First-principles data

| compound | space group | case | method | volume [Å³/atom] | observed |
|---|---|---|---|---|---|
| SrAgNbO₄ | Cccm, No. 66 | - | HSE06 | 15 | - |
| SrLaZn₂Si₂ | P3̄m1, No. 164 | (0001) biaxial strain, ε = +1.5% | PBEsol | 23 | - |
| Cs2NaNF6 | Fm-3m | - | PBEsol | 15 | - |
| Ruddlesden-Popper Ba₂ZrO₄ | I4/mmm, No. 139 | 3 GPa | PBEsol | 16 | Ba2ZrO4 (I4/mmm) at ambient pressure: volume 17.16 Å³/atom (diffraction) |
| Y3GaS6 | Cmc21 | - | r2SCAN | 23 | - |
| Si₂CGe | Pmm2, No. 25 | -1.5% uniaxial strain parallel to [010] | vdW-DF | 17 | - |
| ordered Cd₀.₄Mg₀.₆Se | I4̄m2, No. 119 | - | r2SCAN | 27 | - |
| Cd₂HgO₃ | R3̄m, No. 166 | - | vdW-DF2 | 17 | - |